In the laboratory, CaMn2O4 (Pbcm, 28 atoms per cell, 20 K, diffraction) shows a unit cell volume of 303 Å³. In the laboratory, AlN (wurtzite, P63mc, 4 atoms per cell) shows a unit cell volume of 42 Å³.